{"formula": "KBO2", "sg": "No. 167", "xc": "r²SCAN+rVV10", "cell volume per atom [Å3/atom]": 13.8, "experimental value": "volume 14.37 Å³/atom (diffraction)"}
{"formula": "InB2N2P", "sg": "No. 119", "xc": "AM05", "cell volume per atom [Å3/atom]": 10.6}
{"formula": "BaTa2O6", "sg": "No. 55", "xc": "r2SCAN", "cell volume per atom [Å3/atom]": 13.9}
{"formula": "KRu2Ge2", "sg": "No. 139", "xc": "r2SCAN", "cell volume per atom [Å3/atom]": 20.2}
{"formula": "Sr2ZnMoN4", "sg": "I-4", "xc": "PBE", "cell volume per atom [Å3/atom]": 16.1}
{"formula": "GeSiO4", "sg": "No. 5", "xc": "SevenNet-l3i5 (machine-learned potential)", "cell volume per atom [Å3/atom]": 17.3}
{"formula": "La4As3Te", "sg": "Pm-3m", "xc": "r2SCAN", "cell volume per atom [Å3/atom]": 30.8}
{"formula": "ilmenite-type MgGeO3", "sg": "No. 148", "xc": "PET-OMAD-S (machine-learned potential)", "cell volume per atom [Å3/atom]": 9.8, "experimental value": "volume 9.67 Å³/atom (diffraction)"}
{"formula": "AlH3", "sg": "No. 167", "case": "+0.75% equibiaxial strain in (0001)", "xc": "PBE", "cell volume per atom [Å3/atom]": 8.7, "experimental value": "unstrained AlH3 (Pnnm): volume 9.52 Å³/atom (293 K, diffraction)"}
{"formula": "RbF3", "sg": "No. 140", "xc": "r²SCAN+rVV10", "cell volume per atom [Å3/atom]": 17.2}
{"formula": "FeH", "sg": "F-43m", "xc": "r2SCAN", "cell volume per atom [Å3/atom]": 7.5}
{"formula": "zincblende ZnS", "sg": "No. 216", "case": "at 7.5 GPa", "xc": "PBEsol", "cell volume per atom [Å3/atom]": 17.8, "experimental value": "ZnS (F-43m) at ambient pressure: volume 19.84 Å³/atom (diffraction)"}
{"formula": "Li7Zn", "sg": "No. 187", "xc": "PBEsol", "cell volume per atom [Å3/atom]": 17.6}
{"formula": "ZrWTc2", "sg": "No. 225", "xc": "r²SCAN+rVV10", "cell volume per atom [Å3/atom]": 16.0}
{"formula": "K", "sg": "Im-3m", "case": "+2% uniaxial strain along [110]", "xc": "LDA", "cell volume per atom [Å3/atom]": 58.9, "experimental value": "unstrained K (Im-3m): volume 72.23 Å³/atom (78 K, diffraction)"}
{"formula": "Cr3Si-type Nb3Rh", "xc": "r²SCAN+SOC", "cell volume per atom [Å3/atom]": 17.1, "experimental value": "volume 16.73 Å³/atom (diffraction)"}
{"formula": "Ti2MoCN2", "sg": "I4mm", "xc": "r2SCAN", "cell volume per atom [Å3/atom]": 9.9}
{"formula": "CuTaO3", "sg": "No. 12", "xc": "r2SCAN", "cell volume per atom [Å3/atom]": 13.7}
{"formula": "TiHfCP", "sg": "No. 156", "xc": "r2SCAN", "cell volume per atom [Å3/atom]": 14.0}
{"formula": "NbBO4", "sg": "No. 88", "xc": "PBE", "cell volume per atom [Å3/atom]": 8.3, "experimental value": "NbBO4 (I41/amd): volume 8.81 Å³/atom (diffraction)"}
{"formula": "MgAl2S4", "sg": "I-4", "xc": "r²SCAN+rVV10", "cell volume per atom [Å3/atom]": 21.8, "experimental value": "MgAl2S4 (Pnma): volume 19.10 Å³/atom (diffraction)"}
{"formula": "CuTlSi2As4", "sg": "No. 82", "xc": "HSE06", "cell volume per atom [Å3/atom]": 22.6}
{"formula": "HfIr3", "sg": "No. 221", "case": "+1.2% equibiaxial strain in (001)", "xc": "PET-OMAD-S (machine-learned potential)", "cell volume per atom [Å3/atom]": 15.3, "experimental value": "unstrained HfIr3 (Pm-3m): volume 15.13 Å³/atom (diffraction)"}
{"formula": "zinc-blende InP", "sg": "F-43m", "xc": "PBE+D3(BJ)", "cell volume per atom [Å3/atom]": 25.4, "experimental value": "volume 25.27 Å³/atom (diffraction)"}
{"formula": "Sn3P4O12F6", "sg": "No. 2", "xc": "r²SCAN+rVV10", "cell volume per atom [Å3/atom]": 15.0}
{"formula": "Nb3MoCo8Al4", "sg": "Pm-3m", "xc": "r2SCAN", "cell volume per atom [Å3/atom]": 12.9}
{"formula": "NaSr3TaO6", "sg": "No. 167", "xc": "r2SCAN", "cell volume per atom [Å3/atom]": 14.6}
{"formula": "KHgBi", "sg": "No. 156", "xc": "r²SCAN+rVV10", "cell volume per atom [Å3/atom]": 36.5}
{"formula": "HfZr2MoC2N2", "sg": "Cm", "case": "+1.5% biaxial strain in the (001) plane", "xc": "PBEsol", "cell volume per atom [Å3/atom]": 12.3}
{"formula": "α-Ti", "sg": "P63/mmc", "xc": "PBEsol", "cell volume per atom [Å3/atom]": 16.7, "experimental value": "volume 17.66 Å³/atom (diffraction)"}
{"formula": "Eu3SiO5", "sg": "No. 140", "xc": "PBE", "cell volume per atom [Å3/atom]": 14.2}
{"formula": "Ti5Si3C", "sg": "No. 193", "xc": "PBE", "cell volume per atom [Å3/atom]": 13.9}